Computed values

With N12, we obtain for tetragonal Mg2LaPt2 [I4/mmm] a DOS within ~0.2 eV of E_F of 0.472 states/eV per atom.

With LDA, we obtain for rhombohedral Zr3BN [R32] a DOS within ~0.2 eV of E_F of 0.618 states/eV per atom.

Calculations on LaGa3Al [I4mm] with OFR2 yield a DOS within ~0.2 eV of E_F of 0.351 states/eV per atom.

Calculations on tetragonal FeNi6Ge [P4/mmm] (+1.6% [001] uniaxial strain, lateral dimensions fixed) with PBEsol yield a DOS within ~0.2 eV of E_F of 0.754 states/eV per atom, an electron spin polarization in an energy window around E_F of -41.50 %, a maximum local spin moment of 2.898 μB, a magnetocrystalline anisotropy energy E_MCA (positive favors an easy axis) of 0.010 meV/atom, a K_u of 0.148 MJ/m³ and an orbital magnetic moment of the most magnetic element of 0.051 μB.

With rVV10, we obtain for a 2D form of Ni3GeTe2 (parallel-stacked bilayer, Te on top of Te) a DOS within ~0.2 eV of E_F of 0.638 states/eV per atom and an interlayer binding energy of the bilayer of 0.394 J/m².

Calculations on orthorhombic AgCu3Al4 [Cmmm] with r2SCAN+SOC yield a DOS within ~0.2 eV of E_F of 0.234 states/eV per atom.

Calculations on BaMnGe [P4/nmm] (at 2 GPa) with LDA+SOC yield a DOS within ~0.2 eV of E_F of 0.998 states/eV per atom, a maximum local spin moment of 2.147 μB and a magnitude of the largest atomic orbital magnetic moment of 0.030 μB. In experiments on BaMnGe (P4/nmm) at ambient pressure, the ordered moment is 3.7 μB (powder, for Mn, neutron diffraction).

With rVV10, we obtain for rhombohedral CaScSe2 [R-3m] a DOS within ~0.2 eV of E_F of 0.536 states/eV per atom and an average Fermi velocity of 4.233 10⁵ m/s.

With r2SCAN, we obtain for tetragonal V5Co [P4/mmm] a DOS within ~0.2 eV of E_F of 1.048 states/eV per atom.

Calculations on cubic Pd3Rh [Pm-3m] (cell parameters taken from Pd3Ag) with HSE06 yield a DOS within ~0.2 eV of E_F of 1.291 states/eV per atom.

With SCAN, we obtain for orthorhombic CoTeI [Pmmn] (+1.6% [100] uniaxial strain) a DOS within ~0.2 eV of E_F of 0.307 states/eV per atom.

Calculations on Cu3GaS4 [I-42m] with PBEsol yield a DOS within ~0.2 eV of E_F of 0.631 states/eV per atom, an arithmetic mean of the Voigt and Reuss shear moduli of 25.60 GPa, a Young's modulus (Voigt–Reuss–Hill average) of 70.28 GPa, a c11 of 108.6 GPa, a c12 of 84.27 GPa and a c13 of 81.78 GPa.

Calculations on cubic PdAl2 [Fm-3m] with optB88-vdW yield a DOS within ~0.2 eV of E_F of 0.395 states/eV per atom and an average Fermi velocity of 10.55 10⁵ m/s.

With v2-sregTM, we obtain for monoclinic FeCo2Rh [C2/m] a DOS within ~0.2 eV of E_F of 0.856 states/eV per atom, an average Fermi velocity of 3.309 10⁵ m/s, an electron spin polarization in an energy window around E_F of -44.62 % and a maximum local spin moment of 2.674 μB.

With LDA, we obtain for orthorhombic AlBNP [Pmm2] a DOS within ~0.2 eV of E_F of 0.163 states/eV per atom and an average Fermi velocity of 8.443 10⁵ m/s.

With PBEsol, we obtain for WC-type NbN [P-6m2] a DOS within ~0.2 eV of E_F of 0.124 states/eV per atom, a directionally averaged bare plasma frequency of 1.685 eV, an in-plane Drude plasma frequency of 1.783 eV, a directionally averaged resistivity–mean free path product of 56.58 10⁻¹⁶ Ω m², an in-plane ρλ product of 50.81 10⁻¹⁶ Ω m² and a ρλ along the c-axis of 73.22 10⁻¹⁶ Ω m². In experiments on NbN (Fm-3m), the plasma energy is 10.6 eV (film, ellipsometry) and the plasma energy is 8.89 eV (film, Drude-Lorentz fit to a published dielectric function).